Computed values

With PBEsol, we obtain for WHfN2 (P-6m2) (cell parameters taken from WMoN2) a ⟨dNN⟩ of 2.140 Å and an avg. NN distance at the Hf site (6 neighbors) of 2.250 Å.
Calculations on AgIBr (Cm) with LDA yield a net magnetization of 0.00 μ_B/atom.
Calculations on PdCuSn2 (P-3m1) with optB86b-vdW yield a ΔEf of -0.30 eV atom⁻¹.
With r2SCAN, we obtain for barium ferrate (Pnma) a crystallographic density Dx of 4.69 g cm⁻³, a ΔE vs. competing phases of -12 meV atom⁻¹ and an E_coh of 4.91 eV atom⁻¹.
With revPBE, we obtain for divanadium carbide (P-3m1) a DOS within ~0.2 eV of EF of 0.524 states/eV per atom.
With LDA, we obtain for a two-dimensional crystal of VSSe (P63mc) (layer number N = 1) (remark: doubtful) a cleavage energy Ecl of 0.40 J/m2.
Calculations on CuPt-ordered InGaSb2 (R3m) with PBE yield a ΔEf of -0.12 eV atom⁻¹.
With r2SCAN, we obtain for NaZnNi3O5 (P-1) a theoretical minimum vertical gap between the valence and conduction bands of 0.63 eV.
Calculations on LiSr2Fe2N3 (C2/c) with r2SCAN yield a maximum local magnetic moment of 2.44 Bohr magnetons, a volume magnetization μ0M of 0.00 T and an energetic preference for ferromagnetism over the lowest-lying alternative ordering of -423 meV per magnetic atom.
Calculations on Rb5Lu(O2)4 (I222) with DD-r²SCANH with spin-orbit coupling yield a theoretical band gap of 5.61 eV.
With r2SCAN, we obtain for Cu2CoAlO4 (P-3m1) (temperature: 300, grain: 20) a fractional four-phonon contribution to the inverse lifetime of heat-carrying phonons at 300 K from Boltzmann transport theory at the r2SCAN level of 8 % and a thermal-conductivity-weighted median phonon mean free path at 300 K from r2SCAN BTE calculations of 99.5 nm.
With rev-vdW-DF2, we obtain for a two-dimensional crystal of PbHgSe2 (R3m) (layer number N = 1) (remark: doubtful) a surface ionization potential (IP) of 5.95 eV.
With PBEsol, we obtain for rock salt lanthanum monotelluride (under 4.5 GPa) a volume per atom of 30.6 A^3/atom. In the lab, LaTe (Fm-3m) at ambient pressure shows a volume of 33.32 Å³/atom (diffraction).
With r2SCAN, we obtain for La2ThO4Te (P4/mmm) a crystallographic density Dx of 7.53 g cm⁻³ and an E_coh of 7.05 eV atom⁻¹.
Calculations on CoMoO(PO4) (C2/c) with r2SCAN yield a net magnetization of 0.00 μ_B/atom.
With r2SCAN, we obtain for PdAgAl4 (P4/mmm) a net magnetization of 0.00 μ_B/atom.
With r2SCAN, we obtain for Au (Fm-3m) a Debye temperature ΘD from the average sound velocity of 128.9 K. Experimentally, it has a Debye temperature of 170 K (fcc).
With r2SCAN, we obtain for diopside-type CaMgGe2O6 a theoretical band gap of 4.06 eV.
With EAM (force field), we obtain for Ti2CuAl (P4/mmm) an elastic constant C44 of 50.70 GPa, a Poisson's ratio (Voigt–Reuss–Hill average) of 0.355, a polycrystalline longitudinal sound velocity of 5.067 km s⁻¹, a vt (polycrystal) of 2.400 km s⁻¹ and a Debye temperature ΘD from the average sound velocity of 318.9 K.
Calculations on MgTiIr2 (Fm-3m) with LDA yield a volume per atom of 14.0 A^3/atom.
Calculations on Ta2NbVO10 (Pm) with r2SCAN yield a theoretical band gap of 1.73 eV.
With r2SCAN, we obtain for Rb2K2V2O7 (C2/m) a ΔEf of -2.47 eV atom⁻¹.
Calculations on Mn3In2O8 (C2) with PBE yield a net magnetization of 0.23 μ_B/atom.
Calculations on Mn4F11 (P-1) with r²SCAN+U yield a volume per atom of 12.9 A^3/atom.